First-principles data

Calculations on SnGeO3 in R-3, #148 with r2SCAN yield an energy of formation of -1.60 eV per atom. Calculations on lutetium copper oxide (LuCuO3) in Pnma, #62 with r2SCAN yield a rms displacement at 298 K (Lu, a) of 0.065 Å, a rms displacement at 298 K (Lu, b) of 0.064 Å, a rms displacement at 298 K (Lu, c) of 0.069 Å, a rms displacement at 298 K (Cu, a) of 0.075 Å, a rms displacement at 298 K (Cu, b) of 0.059 Å and a rms displacement at 298 K (Cu, c) of 0.062 Å. Calculations on MgPtZn in Imma with r2SCAN yield an interband ε2 (3 eV) of 7.1 and an interband ε2 (5 eV) of 6.9. Calculations on Hf3NiPd3As4 in Pm with r2SCAN yield a computed band gap with spin-orbit coupling of 0.00 eV. With WC, we obtain for L12 Pt3Cr ((001) in-plane biaxial strain of +1.5%, no out-of-plane cell relaxation) a density of states within about 0.2 eV of the Fermi level of 1.306 states/eV per atom, a spin polarisation near the Fermi level of 57.08 % and a largest spin moment on one atom of 2.743 μB. In the lab, unstrained Pt3Cr (Pm-3m) shows an ordered moment of 2.88 μB (for Cr, polarized neutron diffraction). With r2SCAN+rVV10, we obtain for barium strontium manganese selenide (BaSrMnSe3) in Pnma, #62 a bulk over shear modulus of 1.83, a longitudinal sound speed of 3.90 km/s, a transverse sound speed of 2.19 km/s, a mean sound speed of 2.44 km/s, a Debye temperature of 238 K and a minimum lattice thermal conductivity of 0.49 W/(m K). With rev-vdW-DF2, we obtain for HfZrPtSe6 in P3m1 a volume of 24.3 Å³ per atom. With r2SCAN, we obtain for FrNO2 in P3121, #152 an energy above hull of 0.0 meV/atom, a density of 5.22 g/cm³ and a formation energy with spin-orbit coupling of -0.948 eV/atom.